How well do first-principles methods describe AgP2 (P21/c)?

Volume. Calculations give 18.26 Å³/atom with DFT (PBEsol), 18.85 Å³/atom with SevenNet-0 (machine-learned potential), 18.36 Å³/atom with HSEsol, 19.03 Å³/atom with HSE06 hybrid DFT, 19.29 Å³/atom with SevenNet-l3i5 (machine-learned potential), 18.22 Å³/atom with PBE+D3(BJ), 19.19 Å³/atom with PET-OMat-S (machine-learned potential), 18.98 Å³/atom with PET-MAD-S 1.6 (machine-learned potential), 18.92 Å³/atom with r2SCANh, 19.29 Å³/atom with DFT (PBE), 18.65 Å³/atom with r2SCAN+rVV10, 18.38 Å³/atom with PBE+D4, 18.31 Å³/atom with PET-OMAD-S (machine-learned potential) and 18.95 Å³/atom with r2SCAN meta-GGA. Experiment gives 18.76 Å³/atom (diffraction).

Heat capacity at 300 K. Calculations give 66 J/(K mol AgP2) with a learned potential, quasi-harmonic to first order, at constant pressure, on a structure that the potential relaxed and DFT didn't. Measurements give 72.6 J/(mol K) (heat capacity, 298.15 K).

Lattice thermal conductivity at 300 K. Calculations give 0.897 W/(m K) with PET-OMat-S (machine-learned potential), 1.35 W/(m K) with Boltzmann equation in r2SCAN+rVV10, 1.259 W/(m K) with r2SCAN meta-GGA, 1.405 W/(m K) with DFT (PBEsol) and 1.21 W/(m K) with Boltzmann equation in r2SCAN. In the lab it is 1.2 W/(m K) (thermal conductivity, polycrystal, 295 K, less the electrons' part, lattice part of the measured thermal conductivity).

Formation energy. Calculations give -0.036 eV/atom with SevenNet-l3i5 (machine-learned potential), -0.024 eV/atom with PBE+D3(BJ), -0.028 eV/atom with PET-OMAD-S (machine-learned potential), -0.065 eV/atom with HSE06 hybrid DFT, -0.07 eV/atom with HSEsol, -0.039 eV/atom with PET-MAD-S 1.6 (machine-learned potential), -0.041 eV/atom with r2SCAN+rVV10, -0.038 eV/atom with DFT (PBE), -0.044 eV/atom with DFT (PBEsol), -0.05 eV/atom with r2SCAN meta-GGA, -0.03 eV/atom with PBE+D3, -0.042 eV/atom with PBE+D4, -0.023 eV/atom with MACE-MPA-0+D3(BJ) (machine-learned potential) and -0.062 eV/atom with r2SCANh. In the lab it is -11 kcal/mol, or -0.159 eV/atom (formation enthalpy, 298 K), -44.8 kJ/mol, or -0.155 eV/atom (formation enthalpy, 298 K, relative to white phosphorus) and -46.05 kJ/mol, or -0.1591 eV/atom (formation enthalpy).

Density. Calculations give 4.97 g/cm³ with r2SCANh, 4.873 g/cm³ with DFT (PBE), 4.96 g/cm³ with r2SCAN meta-GGA, 5.04 g/cm³ with r2SCAN+rVV10, 5.146 g/cm³ with DFT (PBEsol), 4.94 g/cm³ with HSE06 hybrid DFT and 5.12 g/cm³ with HSEsol. In the lab it is 5.01 g/cm³.